Computed values

## TiZrHf₂S₈ in C2/m, sheet, 1 layer thick
PBE+D3(BJ) results
energy of cleavage: 0.43 J/m²

## CdTe (cadmium(II) telluride), +3% biaxial strain in (001), no Poisson relaxation
PBEsol results
lowest zone-center optical phonon frequency (negative if imaginary): 126.0 1/cm

## CaRh6P4 in P-6m2
PBE results
formation enthalpy: -0.85 eV per atom

## KAlF₄ (potassium aluminium tetrafluoride) in P2₁/c
r2SCAN results
formation enthalpy: -3.65 eV per atom

## MoVN in I4₁md
PBEsol results
resistivity ρ at 300 K: 31.7 micro-ohm cm

## CuNaH₃ in I4/mcm
linear response in r²SCAN results
electron-phonon coupling constant λ: 0.48

## wurtsalt ZnZrN2 in P3m1
HSE06 results
calculated lowest direct bandgap: 3.96 eV
D_calc: 6.26 g/cm³
energy relative to the most stable decomposition products: -38 meV/atom

## LiRhPdAs in P4/nmm
r2SCAN results
remark: the magnetic order is undecided
maximum local moment m_max: 0.25 μB
volume magnetization μ0M: 0.00 T
abs((N_↑ − N_↓)/(N_↑ + N_↓)) at EF: 0.0 %
energy advantage of parallel spin alignment over the best alternative arrangement: -2 meV per magnetic atom

## LiBaPt in Pnma, (001) surface
r2SCAN results
work function: 2.16 eV

## BeRbP in P6₃/mmc
HSE06 results
formation enthalpy: -0.43 eV per atom

## PbSi₂CGe₂ in P3m1, same cell size and shape as SnSi₂CGe₂
PBE results
average nearest-neighbour interatomic distance: 2.226 angstrom
average nearest-neighbor distance at the 4-coordinate Pb site: 2.650 angstrom

## AuTe₂Cl in Cmcm
r²SCAN+D4 results
calculated E_gap: 0.09 eV

## BaYbSn in Pnma
PBE results
calculated E_gap: 0.00 eV

## Al₂AuCa in Cmcm
r2SCAN results
net spin moment: 0.00 μB/atom

## W₂B (tungsten hemiboride) in I4/mcm
r2SCAN results
D_calc: 17.09 g/cm³
energy relative to the most stable decomposition products: -13 meV/atom
cohesive energy per atom: 7.64 eV per atom
DOS at EF: 0.54 per eV per atom
expt.: density = 17.09 g/cm³ (tetragonal, theoretical density)

## alpha-caesium chloride, (110) surface, slab thickness = 11.2 Å
r2SCAN results
surface energy γ: 0.19 J/m²

## CuNi₂TbSi₆ in Cmcm
r2SCAN results
energy relative to the most stable decomposition products: 61 meV/atom
DOS at EF: 0.20 per eV per atom

## D022 titanium trialuminide
PBEsol results
bulk modulus B0: 112 GPa
expt.: bulk modulus = 97 GPa (ultrasonic pulse echo)

## h-ScN in P63/mmc
PBEsol results
hole eff. mass (directional harmonic avg.): 0.334 m₀
shear modulus (VRH average): 71.00 GPa
VRH Young's modulus: 187.2 GPa
frequency of the highest optical mode at Γ in the computed cell: 625.7 1/cm
Hill-averaged Poisson ratio: 0.318

## HfMgH₄ in R3̄m
PBEsol results
V/N: 8.5 A^3/atom

## CsRbB2C14 in Cm, neutral B vacancy, 36-atom cell, from the pure elements
PW91 results
remark: doubtful: it includes the strain energy of another functional's geometry
formation energy: 6.82 eV

## LiNbO3-type ScFeO₃
r2SCAN results
maximum altermagnetic spin splitting: 0.11 eV
stabilization energy of the best altermagnetic state over the best non-altermagnetic state: 73.4 meV per magnetic atom

## SrCa₂NBi in P4/mmm
PBEsol results
remark: doubtful: the cell and its end members may not have kept one structure
formation energy referenced to the Pm3̄m phases of Ca₃NBi and Sr₃NBi: 17.51 meV/atom

## SnMgCs₂O₄ in I4̄
r2SCAN results
formation enthalpy: -1.99 eV per atom

## MgSrLi₂Sb₂ in P3m1
r2SCAN results
εs: 17.1

## Mg8Si3Ge in Pm-3m
r2SCAN results
V/N: 21.2 A^3/atom

## ZnMgSe₂ in P3m1
PBEsol results
electron effective mass m*: 0.13 m₀

## HgMoO₄ (mercuric molybdate) in C2/c
the Bethe-Salpeter equation (on r²SCAN's bands) results
BSE-calculated electron–hole binding energy of the lowest-lying spin-singlet exciton: 0.483 eV
energy of the first bright exciton relative to the lowest singlet exciton: 176 meV
total oscillator strength per unit volume of the lowest-energy bright exciton: 0.35 per nm³
f_osc (first bright exciton, optimal polarization): 1.1 per nm³
singlet–triplet energy gap ΔEST: 215.2 meV

## BaPtTl2 in R-3m
r²SCAN+rVV10 results
calculated E_gap: 0.00 eV

## Li5Zr2 in R-3m
PW91 results
V/N: 19.8 A^3/atom

## L11 CuPt
PBEsol results
ρλ product along [001]: 14.63 10⁻¹⁶ Ω m²

## Ag3AsS3 in R3c
HSE06 results
calculated lowest direct bandgap: 2.47 eV
expt.: smallest direct gap = 2.17 eV (optical absorption)